compound & space group & case & method & remark & result & measured \\
\hline
BAsO$_{3}$ & P2$_{1}$2$_{1}$2$_{1}$ & - & DFT-HSE06 & - & calculated band gap 6.24 eV & - \\
Ta$_{7}$AlN$_{8}$ & Fm$\bar{3}$m & Ta(4f) photoemission peak, reference: tantalum, in space group 229 & DFT-r2SCAN & - & binding energy from the Fermi level 23.85 eV; binding energy shift 2.25 eV; initial state part of the shift 2.33 eV; screening part of the shift -0.08 eV & - \\
LaY4Al5 & P4/mmm & - & DFT-r2SCAN & - & elastic constant (C11) 80.3 GPa; elastic constant (C12) 53.1 GPa; elastic constant (C13) 52.4 GPa; elastic constant (C33) 85.3 GPa; elastic constant (C44) 65.4 GPa; elastic constant (C66) 67.1 GPa & - \\
ordered MgGa$_{0.5}$Al$_{1.5}$ & R$\bar{3}$m & - & DFT-r2SCAN & - & states at the Fermi level 0.33 per eV per atom & - \\
TiIn$_{2}$RbBr$_{6}$ & P$\bar{1}$ & - & r2SCAN+U+rVV10 & - & nearest neighbours (Ti–Br) 2.55 Å; nearest neighbours (In–Br) 3.07 Å; nearest neighbours (Rb–Br) 3.33 Å & - \\
ZnBaGe & Cmcm & - & DFT-r2SCAN & - & density of states within about 0.4 eV of the Fermi level 0.278 states/eV per atom & - \\
PtS2 on MoSSe & - & - & r2SCAN+rVV10 with HSE06 band edges & this method failed a lab check: barrier for holes & hole barrier from the lower sheet into the upper 1.24 eV & - \\
TmCo2Si2 & I4/mmm & - & DFT-r2SCAN & - & states at the Fermi level 0.40 per eV per atom & - \\
RuAl2 & Fddd & Al vacancy, in the growth that favours it most & r2SCAN with HSE06 band edges & - & formation energy with Fermi level in mid gap 1.07 eV & - \\
Zr$_{2}$KF$_{8}$ & C2/m & - & DFT-r2SCAN & - & plasma frequency 1.17 eV; rms Fermi velocity 1.59 ×10⁵ m/s; resistivity times mean free path 59.3 ×10⁻¹⁶ Ω m²; lowest plasma frequency 0.37 eV; highest plasma frequency 1.83 eV; resistivity times mean free path along best axis 24.7 ×10⁻¹⁶ Ω m² & - \\
BiSnMgLa & Pmmm & - & r2SCAN+rVV10 & - & states at the Fermi level 0.53 per eV per atom & - \\
cubic ScNiSb(110)/cubic Y$_{2}$Ti$_{2}$O$_{7}$(110) & - & - & r2SCAN+rVV10 & - & work of separation 1.03 J/m²; shortest distance across 1.92 Å; interface dipole 1.10 eV & - \\
TaRhMnO$_{6}$ & P4$_{2}$nm & - & r2SCAN+U shifted to the HSE06 gap & - & calculated onset above band gap 0.28 eV; onset of direct absorption at 10 per μm 2.71 eV; direct absorption at 589 nm 0.00 per μm; efficiency of an ideal solar cell 0.5 μm thick by direct absorption 12.2 % & - \\
Cu$_{2}$Ni$_{9}$Mn & P4/mmm & - & DFT-r2SCAN & - & states at the Fermi level per eV per atom of its element (Mn 3d) 0.24; states at the Fermi level per eV per atom of its element (Ni 3d) 0.70; states at the Fermi level per eV per atom of its element (Cu 3d) 0.22 & - \\
InCoTeO$_{6}$ & P312 & - & DFT-HSE06 & - & calculated least direct gap 3.83 eV; calculated band gap with spin-orbit coupling 3.40 eV & - \\
Cs2ZrBr4Cl2 & C2/m & - & r2SCAN+rVV10 & - & field gradient Vzz (Cs) -1.33 ×10²¹ V/m²; field gradient's asymmetry (Cs) 0.83; quadrupole coupling size (Cs) 0.110 MHz; highest NQR line (Cs) 0.022 MHz; field gradient Vzz (Zr) -4.27 ×10²¹ V/m²; field gradient's asymmetry (Zr) 0.02 & - \\
TaLaO$_{4}$ & Cmc2$_{1}$ & - & DFT-r2SCAN & - & static dielectric constant 47.0 & TaLaO4 (monoclinic P21/c): static permittivity = 21.2 (ceramic, 300 K, infrared reflectivity fit) \\
HfSbSe4 & C2/m & - & r2SCAN+rVV10 & - & permittivity at 633 nm (ε1) 11; permittivity at 633 nm (ε2) 7.3 & - \\
Nb$_{2}$AlNa$_{3}$O$_{6}$ & R$\bar{3}$m & - & DFT-HSE06 & - & calculated least direct gap 2.59 eV & - \\
FrRb2Ag3Bi2 & R-3m & - & PET-MAD-S 1.6 (machine-learned potential) & - & bulk modulus 17 GPa & - \\
Ta$_{2}$Ba$_{2}$TeO$_{10}$ & Pbca & absolute temperature 300 K & DFT-r2SCAN & - & lattice thermal conductivity (a) 3.0 W/(m K); lattice thermal conductivity (b) 1.5 W/(m K); lattice thermal conductivity (c) 2.5 W/(m K) & - \\
Rh$_{9}$FeTi$_{2}$ & P4/mmm & - & DFT-r2SCAN & - & plasma frequency 5.22 eV; rms Fermi velocity 4.50 ×10⁵ m/s; resistivity times mean free path 8.92 ×10⁻¹⁶ Ω m²; lowest plasma frequency 4.72 eV; highest plasma frequency 5.45 eV; resistivity times mean free path along best axis 8.28 ×10⁻¹⁶ Ω m² & - \\
SrMgAg2In2 & P-3m1 & +0.5% biaxial strain in the (0001) plane & DFT-PBEsol & - & density of states within about 0.2 eV of the Fermi level 0.432 states/eV per atom; energy relative to the unstrained cell 0.476 meV/atom; mean in-plane stress, positive in tension 0.682 GPa & - \\
CaRu2BPb2 & P4/mmm & on the lattice of CaRu2BGe2 & DFT (LDA) & - & density of states within about 0.2 eV of the Fermi level 0.402 states/eV per atom & - \\
Sn$_{2}$Mo$_{3}$V$_{3}$ & R32 & neutral vanadium vacancy, 32-atom supercell, referenced to the pure elements & DFT-PBEsol & - & formation energy 2.67 eV & - \\
MnMg$_{6}$S$_{8}$ & Fm$\bar{3}$m & (100)-oriented surface, S-terminated, with Mg$_{4}$S$_{2}$ beneath, from the bulk band edges & DFT-r2SCAN & - & surface electron affinity 4.68 eV & - \\
V$_{6}$O$_{11}$F & Pm & - & DFT-HSE06 & - & calculated band gap 1.06 eV & - \\
La3Ni2Al3 & Cmcm & - & DFT-r2SCAN & - & states at the Fermi level 0.84 per eV per atom & - \\
I4/mmm MoSi2(001) on Fm-3m HfO2(111) & - & - & r2SCAN+rVV10 & this method failed a lab check: work of separation & work of separation 1.60 J/m² & - \\
LuCeSe$_{2}$ & R$\bar{3}$m & - & DFT-r2SCAN & - & magnetic moment 0.00 μB/atom & - \\
MgScIrNi & F-43m & - & r2SCAN+rVV10 & - & volume 15.1 Å³/atom & - \\
VZrO$_{4}$ & P2/c & (010)-oriented surface & band alignment (HSE06, as a correction to r2SCAN+rVV10) & about 0.5 eV less on a face of like energy & barrier for holes from CdTe by HSE06 at the most stable face 1.68 eV & - \\